Computed values

Within r²SCAN, KLiWO4 in P63 is found to have a mass density of 4.00 g/cc, an energy relative to competing phases of 14 meV per atom and a cohesive energy Ec of 5.50 eV/atom.
Within PBE+D3(BJ), a two-dimensional (2D) nanosheet of CdI2-type platinum diselenide (number of layers: 1) is found to have a cleavage energy of 0.7 J/m2.
Within r²SCAN, Ru3PaC in Pm-3m, #221 is found to have a total magnetic moment per atom of 0.0 μB per atom.
Sn3Rb2CsBr9 in P-3m1, #164 was studied in GGA-PBE (remark: doubtful: the cell and its end members may not have kept one structure), where its alloy formation enthalpy from the Pm-3m parent compounds CsSnBr3 and RbSnBr3 equals -0.341 meV per atom.
Sr2InNbO6 in P21/c was studied in r²SCAN, where its electronic part of the relative permittivity at the r²SCAN level equals 4.31.
Within r²SCAN, Pb5Pd3Ba in P6/mmm, #191 is found to have an average volume per atom of 27 A^3/atom.
InCuPd2 in P3m1, #156 was studied in GGA-PBEsol, where its mean density of states in a window of roughly ±0.2 eV centred on EF equals 0.475 states/eV per atom, its average vF equals 5.502 10⁵ m/s, its isotropic shear modulus μ (Hill approximation) equals 39.96 GPa, its Hill Young's modulus EH equals 109.4 GPa, its single-crystal elastic constant C11 equals 169.5 GPa and its single-crystal elastic constant C12 equals 116.5 GPa.
cesium hafnium iodide in Fm-3m, #225 was studied in r²SCAN, where its mass density equals 4.877 g/cc, its ⟨dNN⟩ equals 3.143 Å, its cell length a equals 11.80 Å and its mean Hf-site bond distance (CN = 6) equals 2.848 Å. As measured, Cs2HfI6 (Fm-3m) has a = 11.609 Å (crystal structure determination).
Within r²SCAN, FeNi3Zn2O8 in C2/m, #12 is found to have a largest site-resolved magnetic moment of 3.11 μ_B, a volume magnetization μ0M of 0.01 T, an abs(P(EF)) of 50 % and a ferromagnetic stabilization energy relative to the lowest competing magnetic order of -29 meV per magnetic atom.
Within GGA-PBE, Au3Pd5Th6 in R3, #146 is found to have an average volume per atom of 24 A^3/atom.
Within r²SCAN, TlLu3N in Pm-3m, #221 is found to have a mass density of 12.24 g/cc, an energy relative to competing phases of -45 meV per atom, a cohesive energy Ec of 5.04 eV/atom and a N(EF) of 0.359 per eV per atom.
vaterite calcium carbonate (Ama2 model) was studied in r²SCAN, where its maximum thickness-mode coupling k_t² for longitudinal bulk acoustic waves equals 9.0 %, its piezoelectric charge coefficient d33 along the direction of its maximum equals 13.7 pC/N, its maximum longitudinal piezoelectric stress coefficient equals 0.95 C m⁻², its maximum longitudinal piezoelectric voltage coefficient equals 134.9 mV m/N, its hydrostatic charge constant (dh) equals 8.4 pC/N and its maximum shear piezoelectric coefficient equals 16.5 pC/N.
Within r2SCAN+rVV10, YTe3 in Cmcm is found to have a total solar absorptance of a smooth, flat surface of 42 %, a plasmonic quality factor −ε1/ε2 at 633 nm of 1.07 and a reflectivity at 633 nm of 64 %.
Ca2LiGeN3 in C2/c, #15 was studied in r²SCAN, where its total magnetic moment per atom equals 0.0 μB per atom.
HgSrF4 in I41/amd, #141 was studied in r²SCAN, where its mass density equals 6.63 g/cc and its cohesive energy Ec equals 3.88 eV/atom.
Within r²SCAN, Be(BF4)F in Cmc21 is found to have an average volume per atom of 13 A^3/atom.
Within HSE, CdRh2O4 in Fd-3m is found to have a calculated Eg of 2.8 eV.
HfLa2O5 in P21/m, #11 was studied in GGA-PBE, where its formation energy per atom equals -3.5 eV/atom.
Within optB86b-vdW, Ge2Sb2Se5 in P-3m1, #164 is found to have a total magnetic moment per atom of 0.0 μB per atom.
Within r2SCAN+rVV10, Si3H3N2Cl7 in P1, #1 is found to have a total magnetic moment per atom of 0.0 μB per atom.
GaAl2P2As in I-4m2, #119 was studied in PET-MAD-S 1.6 (machine-learned potential), where its lowest zone-center optical phonon frequency (negative if imaginary) equals 98.47 1/cm, its mean κ_lat (T = 300 K) equals 45.13 W m-1 K-1, its phonon thermal conductivity κph in the plane normal to c at 300 K equals 51.67 W m-1 K-1 and its average lattice thermal conductivity of the isotopically pure crystal at 300 K equals 46.32 W m-1 K-1.
Within r²SCAN, Ir2Ca2B in C2/c, #15 is found to have an average volume per atom of 18 A^3/atom.
Within a learned potential, on a structure that the potential relaxed and DFT didn't, PdNbP8 in P-31c, #163 is found to have a V_MLIP (MLIP-relaxed geometry, not DFT-relaxed) of 15.63 A^3/atom, an E_f (MLIP energy and geometry, not DFT-relaxed) of -0.387 eV/atom and a MLIP energy above competing phases (MLIP-relaxed structure, no DFT relaxation) of -6 meV per atom.
mercuric bromide in Cmc21, #36 was studied in optB86b-vdW, where its total magnetic moment per atom equals 0.0 μB per atom.
A two-dimensional (2D) nanosheet of MoWS4 in Pmmn, #59 (2 layers thick) was studied in PET-OMat-S+D3(BJ) (machine-learned potential), where its cleavage energy equals 0.5 J/m2.
AlLa5O9 in P3m1, #156 was studied in GGA-PBE (remark: doubtful), where its hole eff. mass (directional harmonic avg.) equals 8.236 m_e.
Pt in Fm-3m was studied in EAM (force field), where its average volume per atom equals 15 A^3/atom. Experiment gives it a volume of 15.08 Å³/atom (diffraction).
NdC4SeI in P-3m1, #164 was studied in r2SCAN+rVV10, where its average volume per atom equals 22 A^3/atom.
Within r2SCAN+U, WLi4O5 in I4, #79 is found to have a total magnetic moment per atom of 0.0 μB per atom.
Within DFT-LDA, K2Te in Fm-3m is found to have a CBM effective mass of 0.28 m_e.
Within GGA-PBEsol, face-centered cubic barium is found to have a mean density of states in a window of roughly ±0.2 eV centred on EF of 1.665 states/eV per atom, an average vF of 2.806 10⁵ m/s, a polarization-averaged intraband plasma energy of 2.940 eV and a ⟨ρλ⟩ (orientational average) of 19.80 10⁻¹⁶ Ω m².
Ni2As in P-62m, #189 was studied in r²SCAN, where its average volume per atom equals 12 A^3/atom.